Sr3Mg3CuCd2 in P-62m | a learned potential, quasi-harmonic to first order, at constant pressure, on a structure that the potential relaxed and DFT didn't | C_p at room temperature (MLIP): 225.9 J/(mol K)
In2AlN3 in P3m1, No. 156 | PET-OMAD-S (machine-learned potential) | entropy (298.15 K): 115.44 J/(mol K)
sodium sulfide (Na2S) in R3m, No. 160 | PBEsol, harmonic | ratio of upper to lower edge frequency of the lowest phonon band gap (PBEsol, 1 if no gap): 1 | PBEsol zero-point energy: 30.8 meV atom⁻¹ | S_vib (298 K, PBEsol): 99.3 J/(mol K) | harmonic C_v(298 K) from PBEsol: 70.5 J/(mol K); vs expt.: Na2S (Fm-3m): standard entropy = 23.4 cal/(mol K) (298 K), heat capacity = 79.45 J/(mol K) (298 K)
VAlB4 in Immm, No. 71 | r²SCAN, harmonic | upper edge divided by lower edge of the lowest-frequency gap in the r2SCAN phonon spectrum (set to 1 without a gap): 1 | r2SCAN ZPE: 100.5 meV atom⁻¹ | lattice vibrational entropy (r2SCAN, T = 298 K): 66.0 J/(mol K)
Cs2NaSbSe4 in I-42m, No. 121 | a learned potential, harmonic, at constant volume, on a structure that the potential relaxed and DFT didn't | lattice specific heat C_v at 298 K (harmonic phonons, ML potential): 192.8 J/(mol K)
BaSi2S5 in Fd-3m, No. 227, temperature: 300 | self-consistent phonons (a learned potential corrected by r²SCAN, on DFT's structure as the potential relaxed it when warm) | vibrational entropy at 300 K by SCPH in a potential corrected to r2SCAN: 230.4 J/(mol K) | lattice anharmonicity σ at room temperature (SCPH with an r²SCAN-corrected force field, zero-point effects omitted): 0.22
ε-zirconium dihydride (ZrH2), at 15 GPa | PBEsol | lowest optical phonon frequency at Γ (imaginary shown as negative): 1217 cm-1 | orientation-averaged linear thermal expansion coefficient α_L(300 K): 3.585 10⁻⁶/K | Grüneisen constant γ at room temperature: 1.099 | constant-pressure heat capacity at room temperature: 27.378 J/(mol K) | entropy (298.15 K): 31.05 J/(mol K); vs expt.: ZrH2 (I4/mmm) at ambient pressure: linear thermal expansion coefficient = 9.3 10⁻⁶/K (polycrystal, 297 to 573 K, X-ray diffraction), heat capacity = 31 J/(mol K) (single crystal, 298 K), standard entropy = 35 J/(mol K) (single crystal, 298 K)
NaSn in I4_1/acd, No. 142, element: Na | a learned potential, harmonic, at constant volume, on a structure that the potential relaxed and DFT didn't | lattice specific heat C_v at 298 K (harmonic phonons, ML potential): 48.6 J/(mol K)
RbScS2 in R-3m, No. 166 | PET-OMAD-S (machine-learned potential) | entropy (298.15 K): 127.72 J/(mol K)
Cd2TiSnO6 in R3, No. 146 | PET-OMAD-S (machine-learned potential) | orientation-averaged linear thermal expansion coefficient α_L(300 K): 9.156 10⁻⁶/K | Grüneisen constant γ at room temperature: 1.461 | constant-pressure heat capacity at room temperature: 202.9 J/(mol K) | entropy (298.15 K): 220.5 J/(mol K)
TaW2Nb in Pmmm, No. 47 | PBEsol | lowest optical phonon frequency at Γ (imaginary shown as negative): 143.8 cm-1 | orientation-averaged linear thermal expansion coefficient α_L(300 K): 5.448 10⁻⁶/K | Grüneisen constant γ at room temperature: 1.739 | constant-pressure heat capacity at room temperature: 97.20 J/(mol K) | entropy (298.15 K): 133.00 J/(mol K)
Sr2SnO4 in P42/ncm | PET-MAD corrected by r²SCAN, by thermodynamic integration | ΔH_fus (DFT-corrected potential): 170.8 kJ/mol | relative volume change upon melting from a DFT-corrected interatomic potential: 16.7 % | melting temperature: 2180 K
rock-salt sodium fluoride (NaF) | PET-OMAD-S (machine-learned potential) | orientation-averaged linear thermal expansion coefficient α_L(300 K): 34.98 10⁻⁶/K | Grüneisen constant γ at room temperature: 1.621 | constant-pressure heat capacity at room temperature: 47.72 J/(mol K) | entropy (298.15 K): 52.32 J/(mol K); vs expt.: linear thermal expansion coefficient = 36 10⁻⁶/K (NaCl type), Grüneisen parameter = 1.5 (NaCl structure, high-temperature limit), heat capacity = 46.8 J/(mol K) (298 K), standard entropy = 51.3 J/(mol K) (villiaumite)
AlBNP in P3m1, No. 156 | PBEsol | lowest optical phonon frequency at Γ (imaginary shown as negative): 177.9 cm-1 | orientation-averaged linear thermal expansion coefficient α_L(300 K): 2.986 10⁻⁶/K | in-plane (⊥ c) coefficient of linear thermal expansion at room temperature: 3.444 10⁻⁶/K | linear thermal expansion coefficient parallel to the c axis at room temperature: 2.071 10⁻⁶/K | Grüneisen constant γ at room temperature: 0.678 | constant-pressure heat capacity at room temperature: 62.44 J/(mol K)
rock-salt scandium nitride (ScN) in Fm-3m, No. 225 | PBEsol | orientation-averaged linear thermal expansion coefficient α_L(300 K): 7.639 10⁻⁶/K | Grüneisen constant γ at room temperature: 1.752 | constant-pressure heat capacity at room temperature: 38.18 J/(mol K) | entropy (298.15 K): 29.92 J/(mol K); vs expt.: linear thermal expansion coefficient = 8.4 10⁻⁶/K (face-centred cubic, 293 to 1343 K), heat capacity = 37.1 J/(mol K) (298.15 K), standard entropy = 7.1 cal/(mol K) (298 K)
RbTlP2Se6 in Imm2, No. 44, element: Tl | a learned potential, harmonic, at constant volume, on a structure that the potential relaxed and DFT didn't | lattice specific heat C_v at 298 K (harmonic phonons, ML potential): 230 J/(mol K)
rock-salt tantalum carbide (TaC) | PET-OMAD-S (machine-learned potential) | orientation-averaged linear thermal expansion coefficient α_L(300 K): 6.068 10⁻⁶/K | Grüneisen constant γ at room temperature: 2.010 | constant-pressure heat capacity at room temperature: 37.08 J/(mol K) | entropy (298.15 K): 46.54 J/(mol K); vs expt.: linear thermal expansion coefficient = 6.3 10⁻⁶/K (fcc), heat capacity = 36.8 J/(mol K) (298.15 K), standard entropy = 10.1 cal/(mol K) (298 K)
sodium yttrium sulfide (NaYS2) in R-3m, No. 166 | PBEsol | orientation-averaged linear thermal expansion coefficient α_L(300 K): 17.38 10⁻⁶/K | Grüneisen constant γ at room temperature: 1.417 | constant-pressure heat capacity at room temperature: 94.88 J/(mol K) | entropy (298.15 K): 121.72 J/(mol K)
AlScIn2N4 in R-3m, No. 166 | PET-OMAD-S (machine-learned potential) | lowest optical phonon frequency at Γ (imaginary shown as negative): 95.33 cm-1 | orientation-averaged linear thermal expansion coefficient α_L(300 K): 10.00 10⁻⁶/K | in-plane (⊥ c) coefficient of linear thermal expansion at room temperature: 10.13 10⁻⁶/K | linear thermal expansion coefficient parallel to the c axis at room temperature: 9.732 10⁻⁶/K | Grüneisen constant γ at room temperature: 2.028 | constant-pressure heat capacity at room temperature: 161.68 J/(mol K)
Hf3Be in P6_3/mmc, No. 194 | PET-OMAD-S (machine-learned potential) | orientation-averaged linear thermal expansion coefficient α_L(300 K): 9.259 10⁻⁶/K | Grüneisen constant γ at room temperature: 1.309 | constant-pressure heat capacity at room temperature: 94.04 J/(mol K) | entropy (298.15 K): 150.24 J/(mol K)
Ba2B7O8N3 in C2 | PET-MAD, harmonic (on a structure that the potential relaxed and DFT didn't) | MLIP ratio of the top to the bottom of the first phonon gap (1 if gapless): 1.03 | zero-point vibrational energy (ZPVE) from a machine-learning interatomic potential: 116.1 meV atom⁻¹ | S_vib (298 K, MLIP): 308 J/(mol K) | lattice specific heat C_v at 298 K (harmonic phonons, ML potential): 276 J/(mol K)
SrCaHg in Pnma, No. 62, element: Sr | a learned potential, harmonic, at constant volume, on a structure that the potential relaxed and DFT didn't | lattice specific heat C_v at 298 K (harmonic phonons, ML potential): 73.5 J/(mol K)
Si2O3(OH)2 in C2, No. 5 | r²SCAN+rVV10, harmonic | upper edge divided by lower edge of the lowest-frequency gap in the r2SCAN phonon spectrum (set to 1 without a gap): 1.07 | r2SCAN ZPE: 146.0 meV atom⁻¹ | lattice vibrational entropy (r2SCAN, T = 298 K): 118.8 J/(mol K)
K5Na3S4 in P-43m, No. 215 | PBEsol | ε_∞ (isotropic average): 3.349 | orientation-averaged linear thermal expansion coefficient α_L(300 K): 29.97 10⁻⁶/K | Grüneisen constant γ at room temperature: 1.513 | constant-pressure heat capacity at room temperature: 299.3 J/(mol K) | entropy (298.15 K): 456.2 J/(mol K) | long-wavelength refractive index n_∞ averaged over polarisation directions: 1.830